Computed values

r2SCAN meta-GGA predicts that La2Co3 in P-3m1 has a theoretical density of 6.44 g/cm^3, a decomposition energy (negative if stable) of 13 meV per atom, a cohesive energy (E_coh) of 4.44 eV/atom and a DOS at EF of 0.76 per eV per atom. r2SCAN meta-GGA predicts that trigonal Li₄BaAl intermetallic in #164 has a mean atomic volume of 26.9 Å^3/atom. DFT (PBE) gives tetragonal zirconium ruthenium rhodium arsenide Zr₄Ru₄Rh₃As₆ in #139 a mean atomic volume of 16.2 Å^3/atom. DFT (PBE) predicts that orthorhombic potassium platinum phosphide K₂PtP₂ in #63 has a theoretical density of 4.36 g/cm^3, a cohesive energy (E_coh) of 3.19 eV/atom and a DOS at EF of 0.68 per eV per atom. r2SCAN meta-GGA gives monoclinic Sm₂VO₄(PO₄) in #7 a theoretical density of 5.68 g/cm^3 and a decomposition energy (negative if stable) of 31 meV per atom. r2SCAN meta-GGA predicts that hcp Zn in P63/mmc has a mean atomic volume of 14.3 Å^3/atom. When it is measured, the volume is 15.21 Å³/atom (diffraction). r2SCAN meta-GGA predicts that orthorhombic europium dysprosium sulfide EuDy₂S₄ in #62 (remark: 4f moments left out) has a magnetic moment per atom of 0.00 μ_B/atom. DFT (PBEsol) gives orthorhombic TiRu₂ intermetallic in #65 a bulk modulus of 246 GPa. DFT (PBEsol) predicts that cubic ZrAg₂Zn intermetallic in #225 (remark: without LO-TO splitting) has a top zone-centre optical mode of 185 cm-1. r2SCAN meta-GGA predicts that orthorhombic lanthanum lutetium sulfide LaLuS₃ in #63 has a theoretical density of 5.76 g/cm^3, a decomposition energy (negative if stable) of -17 meV per atom and a cohesive energy (E_coh) of 5.87 eV/atom. HSE06 hybrid DFT predicts that K2Ga3Se4 in P-6m2 has a calculated energy gap of 1.85 eV. r2SCAN meta-GGA gives Sr2Ir3Zn in P63/mmc a ΔEf of -0.30 eV/atom.